DFT results

Crystal; Symmetry; Method; Directionally averaged linear coefficient of thermal expansion (CTE) at room temperature [ppm/K]; Average Grüneisen parameter at room temperature; C_p at room temperature [J/(mol K)]; Entropy (298.15 K) [J/(mol K)]; measured
LiF; Fm-3m; DFT-PBEsol; 31.08; 1.670; 42.14; 34.86; linear thermal expansion coefficient 33.2 10⁻⁶/K (300 K), Grüneisen parameter 1.63 (298 K), heat capacity 41.6 J/(mol K) (298.15 K, evaluated compilation), standard entropy 35.9 J/(mol K) (cubic, 298 K)